Computed values

| Crystal | Space group | Functional | Remark | Result | measured |
|---|---|---|---|---|---|
| Ca2Rh5B4 | Fmmm | the RPA on the volume (on r2SCAN's orbitals) | - | equilibrium volume V0 within the random phase approximation (RPA) 13.64 Å³/atom | volume 13.54 Å³/atom (diffraction) |
| Sr2CuZnO2Se2 | P3m1 | r²SCAN | - | B/G ratio 2.26; vl 4.43 km s⁻¹; transverse sound velocity 2.34 km s⁻¹; average speed of sound 2.61 km s⁻¹; T_Debye 286 K; amorphous limit of the lattice thermal conductivity 0.68 W/(m·K) | - |
| Cu₂GaMnSe₄ | I4̄2m | r²SCAN | - | net magnetization 0.5 μB/atom | - |
| LaIn8 | I4/mmm | r²SCAN | - | In 5p orbital occupancy per atom 1.8; DOS-weighted average of E − EF over occupied In 5p states -3.45 eV | - |
| AlN(101̄0) covered by LaNi₂(111), fit 2 | - | r2SCAN+rVV10 | this method failed a lab check: work of separation | work of interfacial separation 2.21 J/m2 | - |
| Cr₁₄VW | Cmmm | r²SCAN | - | average volume per atom 13 Å³/atom | - |
| ZnSe(110) covered by Bi₁₂SiO₂₀(110) | - | r2SCAN+rVV10 | - | work of interfacial separation 0.438 J/m2; shortest interatomic distance across the interface 1.94 Å; interfacial dipole -0.904 eV | - |
| Cu₂MnO₂₄P₆V₃ | P1 | HSE06 | - | theoretical minimum direct energy gap 0.08 eV | - |